Calculated properties

Q: What does HSE give for a neutral missing Zn atom in a sheet of ZnBr₂ (simulation box of 36 atoms)?
A: The calculated largest gap near E_F is 2.183 eV and the calculated electronic gap between occupied and empty levels is 1.973 eV.

When undoped ZnCu2SiSe4 (wurtz-stannite, Pmn21) is measured, the band gap is 2.15 eV (indirect, E perpendicular to c, extrapolated to 0 K).
Task: estimate the HLE16 result for Ga at the Si position in wurtzstannite ZnCu₂SiSe₄ (on 1 of 4 sublattice sites).
Answer: calculated largest gap near E_F 1.538 eV and calculated electronic gap between occupied and empty levels 0.000 eV

Q: What does HISS give for a neutral missing F atom (site 1 of 6) in CaSb₂F₁₂ in C2, #5 (simulation box of 45 atoms)?
A: The calculated largest gap near E_F is 3.350 eV, the calculated electronic gap between occupied and empty levels is 2.723 eV, the net spin magnetic moment per cell is 1 μ_B and the highest spin magnetic moment among all atomic sites is 0.155 μ_B.

Q: What does HSE03 give for Al₂Ga₃B₃P₈ in P222, #16?
A: The calculated largest gap near E_F is 1.355 eV and the calculated electronic gap between occupied and empty levels is 1.355 eV.

Experiment gives Si0.4Ge0.6 (alloy, amorphous) an optical gap of 1.41 eV (film, hydrogenated alloy).
Q: What does HSE give for P substituting for Si (site 2 of 4) in Ge3Si2 in Imm2 (1 in 20) (remark: doubtful: the k-mesh, or the interpolation on it, may be too coarse)?
A: The calculated largest gap near E_F is 0.867 eV.

Task: estimate the mBEEF result for a neutral Zn vacancy (site 3 of 4) in Mg3Zn4S7 in Cm (42-atom cell).
Answer: calculated largest gap near E_F 3.228 eV and calculated electronic gap between occupied and empty levels 0.000 eV

Q: What does r²SCAN give for Cd₂SeTe in Pm, #6?
A: The calculated largest gap near E_F is 0.690 eV and the calculated electronic gap between occupied and empty levels is 0.690 eV.

Q: What does HSE give for a neutral missing In atom in In₂Se₅ in I4/m, #87 (simulation box of 28 atoms)?
A: The calculated largest gap near E_F is 1.294 eV, the calculated electronic gap between occupied and empty levels is 0.078 eV, the net spin magnetic moment per cell is 2.999 μ_B and the highest spin magnetic moment among all atomic sites is 0.218 μ_B.

In experiments on undoped MgNa4Si2Se6 (monoclinic, C2), the band gap is 2.85 eV.
Task: estimate the HISS result for In at the Si position in MgNa₄Si₂Se₆ in C2, #5 (on 1 of 4 sublattice sites).
Answer: calculated largest gap near E_F 2.400 eV, calculated electronic gap between occupied and empty levels 1.161 eV, net spin magnetic moment per cell 1 μ_B and highest spin magnetic moment among all atomic sites 0.131 μ_B

Q: What does revM11 give for Mo₂W₃S₅Se₅ in Cm, #8?
A: The calculated largest gap near E_F is 5.565 eV and the calculated electronic gap between occupied and empty levels is 5.565 eV.

When undoped InSe (P63/mmc) is measured, the band gap is 1.27 eV (300 K, optical absorption).
Q: What does r²SCAN+D3(BJ) give for Te substituting for In in β-InSe in P63/mmc (1 in 16)?
A: The calculated largest gap near E_F is 0.555 eV and the calculated electronic gap between occupied and empty levels is 0.555 eV.

Q: What does HISS give for a neutral missing Se atom (next to 2 Au, 2 Ba and 2 Gd) in AuGdBaSe₃ in Cmcm, #63 (simulation box of 36 atoms) (remark: doubtful: the step to a band edge, which was taken from another method's bands, may not hold here)?
A: The calculated largest gap near E_F is 2.396 eV and the calculated electronic gap between occupied and empty levels is 2.396 eV.